Computed values

Crystal  Symmetry  Case  Functional  Remark  Result  measured
CsCrF6  R-3m  -  HSE06  -  calculated electronic band gap 2.9 eV  -
KIrHCl6  P1  -  r2SCAN+rVV10  -  dNN(H–Cl) 1.40 Å; dNN(Ir–Cl) 2.30 Å; dNN(K–Cl) 3.10 Å  -
K2ZnSe2  Ibam  -  PET-OMAD-S (machine-learned potential)  without LO-TO splitting  highest Γ-point phonon frequency 223 cm^-1  -
ZnGaAsS  R3m  (0001) in-plane biaxial strain of +1.6%  PET-MAD-S 1.6 (machine-learned potential)  -  volume 22 Å3/atom  -
Sc2MgInC  P4/mmm  -  r2SCAN  -  imaginary part of the interband dielectric function at 3 eV 15; imaginary part of the interband dielectric function at 5 eV 7.0  -
Sc8IrGa3  P63mc  -  r2SCAN  -  volume 20 Å3/atom  -
ordered Mg0.25Hg0.5Zn0.25Se0.25Te0.75  Cm  -  PET-OMat-S (machine-learned potential)  -  S-wave velocity of the polycrystalline material 1.582 km/s; Debye temperature ΘD from the average sound velocity 165.0 K  -
CsDyS2  R-3m  -  r2SCAN+rVV10  -  compression modulus 48 GPa  -
ZrC contact on CdS (000-1)  -  -  r2SCAN  -  interface energy per unit area -0.64 J/m2  -
Sc2O3  C2/m  -  r2SCAN  -  crystallographic density Dx 3.81 g cm⁻³; crystal binding energy relative to isolated atoms 7.09 eV atom⁻¹  Sc2O3 (Ia-3): cohesive energy = 7.03 eV per atom (with the zero-point motion left in, extrapolated to 0 K, from enthalpies of formation and atomisation); Sc2O3 (cubic, Ia-3): density = 3860 kg/m³
Sr7CuBi2  Cmc21  -  r2SCAN+rVV10  -  formation enthalpy -0.5 eV atom⁻¹  -
Ca6Sn2O  Fm-3m  -  SevenNet-l3i5 (machine-learned potential)  -  lowest ω_opt(Γ) (< 0 if imaginary) -30.64 cm^-1  -
Cs6BrCl5  C2/m  -  r2SCAN+rVV10  -  hull distance 41 meV atom⁻¹; crystal binding energy relative to isolated atoms 3.31 eV atom⁻¹; crystallographic density Dx 3.44 g cm⁻³  -
Ti3Ru4Ni2Al3  P-3m1  ordered P-3m1 structure with 33% unlike-atom pairs  OFR2  -  near-Fermi-level density of states (DOS, window half-width ≈ 0.4 eV) 0.401 states/eV per atom; electron spin polarization in an energy window around EF 8.79 %; maximum site-projected spin moment 0.330 μ_B  -
BiCuInSe4  R3m  -  r2SCAN+rVV10  -  volume 25 Å3/atom  -
Ca3Pd2Ga3Ge  P-62m  -  r2SCAN  -  volume 20 Å3/atom  -
cubic AlP (111)A/hexagonal Si3N4 (0001) heterojunction  -  -  r2SCAN+rVV10 with HSE06 band edges  -  valence band step from the substrate to the film 0.13 eV; conduction band step from the substrate to the film -3.39 eV  -
Rb2Li2NpSe4  C2/m  -  r2SCAN+rVV10  -  normalized first moment of the occupied Se 4p projected density of states about the VBM -1.46 eV  -
BeAg2SiS4  I-4  -  r2SCAN  -  volume 19 Å3/atom  -
ordered TlGaS1.5Se0.5  Cm  -  HSE12s  -  calculated direct band gap 2.381 eV  -
K4TeAt2  I4/mmm  -  r2SCAN  -  crystallographic density Dx 3.68 g cm⁻³; signed distance to the hull of all other phases (positive above) 58 meV atom⁻¹  -
Ba2ZnTe2F2  P-4m2  -  r2SCAN+rVV10  -  dNN(Ba–F) 2.65 Å; dNN(Zn–Te) 2.68 Å  -
SrRu2GeAs  I4mm  neutral vacancy on the arsenic sublattice (V_As), 25-atom host supercell  PBEsol  -  near-Fermi-level density of states (DOS, window half-width ≈ 0.4 eV) 0.557 states/eV per atom  -
Sc5Te3  P63/mcm  (0001) surface, ending in half a plane of Sc over Sc3Te3  r2SCAN  -  surface energy per unit area 0.8 J/m2  -
PtSe2 on ZnPS3  -  -  r2SCAN+rVV10 with HSE06 band edges  this method failed a lab check: barrier for holes  valence band step from the top layer to the bottom layer -0.978 eV  -
BaSrZn3  Cmcm  -  r2SCAN+rVV10  -  partial DOS of Ba 5d states at EF per eV and Ba atom 1.31; partial DOS of Sr 4d states at EF per eV and Sr atom 0.93; partial DOS of Zn 3d states at EF per eV and Zn atom 0.007  -
Bi(0001) on Ni2B(112) (CuAl2 structure)  -  -  r2SCAN+rVV10  -  separation work 1.67 J/m2; work of adhesion Wad (at most 2γ_metal) 0.62 J/m2; contact angle 0 deg; metal–substrate distance 1.32 Å  -
ScNi4Ga  Cmmm  -  r2SCAN  -  volume 13 Å3/atom  -
Ba2IrCu  R3m  external pressure of 2 GPa  LDA  doubtful: the average over energy may be far from the value at the Fermi level itself, and can even change the other way  near-Fermi-level density of states (DOS, window half-width ≈ 0.2 eV) 0.405 states/eV per atom  -
BaGa2HfO6  R-3  -  HSE06  -  electron effective mass m* 0.42 m_0  -
ZnIn2GeN4  Pc  -  HSE06  -  calculated minimum direct band gap 1.66 eV  -
cubic AlAs (110) deposited on cubic AlP (110)  -  -  r2SCAN+rVV10  -  ideal work of separation (W_sep) 2.16 J/m2; shortest interatomic distance across the interface 2.36 Å; interface dipole Δ 0.0238 eV  -